Calculations on Cu₂ZnCdV₂O₈ (C2/m, monoclinic) with PBEsol yield a volume of 12 Å³ per atom.
With r2SCAN+U, we obtain for Mg₉V₂O₁₂ (C2/m, monoclinic) a volume of 10 Å³ per atom.
With HSEsol, we obtain for AlW₂Ti (Imm2, orthorhombic) a volume of 15 Å³ per atom.
Calculations on CsZnZrTe3 (P21/m) with r2SCAN+rVV10 yield a volume of 34 Å³ per atom.
Calculations on Ni₂IrZn (Cm, monoclinic) with r2SCAN yield a volume of 12 Å³ per atom.
With r2SCAN, we obtain for Ta3C (R-3m) a volume of 15 Å³ per atom.
Calculations on ZrV₄Mo₅ (P4/mmm, tetragonal) with r2SCAN yield a volume of 15 Å³ per atom.
Calculations on Si₄SO₁₀ (C2, monoclinic) with r2SCAN+rVV10 yield a volume of 15 Å³ per atom.
With r2SCAN, we obtain for SrCa₃Pt₄Ga₂ (C2, monoclinic) a volume of 22 Å³ per atom.
With r2SCAN, we obtain for Ca₂Zn₅Ge₃ (Ibam, orthorhombic) a volume of 19 Å³ per atom.
With PBE0, we obtain for Rb3Sb2Br9 (P-3m1) a volume of 38 Å³ per atom. Measurements on it find a volume of 37.89 Å³/atom (diffraction).
Calculations on Ba₂AuAt (R3̄m, rhombohedral) with r2SCAN+rVV10 yield a volume of 42 Å³ per atom.
With r2SCAN, we obtain for Ba₃Al₅ (P6₃/mmc, hexagonal) a volume of 29 Å³ per atom.
With r2SCAN, we obtain for ordered Mg₀.₅Zn₀.₅Se (P4̄m2, tetragonal) a volume of 24 Å³ per atom.
With r2SCAN, we obtain for Hf₂TiP₂ (P4/mbm, tetragonal) a volume of 16 Å³ per atom.
Calculations on AgCuHgSnS4 (I-4) with HSE06 yield a volume of 23 Å³ per atom.
With r2SCAN, we obtain for BaAg₆Ga₂ (P4/mmm, tetragonal) a volume of 21 Å³ per atom.
Calculations on PuO(AsO4) (C2/c) with r2SCAN yield a volume of 16 Å³ per atom.
With r2SCAN, we obtain for NbNiIn (I4mm, tetragonal) a volume of 16 Å³ per atom.
With r2SCAN, we obtain for PdNi₅Te₆Se₂ (R3m, rhombohedral) (+2% (0001) biaxial strain) a volume of 22 Å³ per atom.
With r2SCAN+rVV10, we obtain for MgSn₃As₂Br₂ (P3̄m1, trigonal) a volume of 26 Å³ per atom.
With r2SCAN, we obtain for In₃Al₂PAs₄ (Imm2, orthorhombic) a volume of 26 Å³ per atom.
With r2SCAN+rVV10, we obtain for NdDy₂In₃Se₆ (C2/m, monoclinic) a volume of 28 Å³ per atom.
Calculations on SeI₂Cl₆ (C2/c, monoclinic) with r2SCAN+rVV10 yield a volume of 32 Å³ per atom.
Calculations on La₂CdPtO₆ (P2₁/c, monoclinic) with r2SCAN yield a volume of 14 Å³ per atom.
With HISS, we obtain for PtGe (P2₁3, cubic) a volume of 16 Å³ per atom. Experiment gives PtGe (Pnma) a volume of 16.14 Å³/atom (diffraction).
With r2SCAN+rVV10, we obtain for Na2NpTe3 (C2/m) a volume of 32 Å³ per atom.
Calculations on Rb₂Tl₂HgMn₅Te₈ (P2₁2₁2, orthorhombic) with r2SCAN+rVV10 yield a volume of 32 Å³ per atom.
Calculations on SnGeSi₂O₈ (Cmm2, orthorhombic) with HSE06 yield a volume of 9 Å³ per atom.
With HSE06, we obtain for ZrNi2Si2 (I4/mmm) a volume of 13 Å³ per atom. Experimentally, it has a volume of 13.61 Å³/atom (diffraction).
Calculations on CsCu₃TiSe₄ (P2, monoclinic) with r2SCAN yield a volume of 28 Å³ per atom.
Calculations on NaAgSe (F4̄3m, cubic) with r2SCAN yield a volume of 23 Å³ per atom.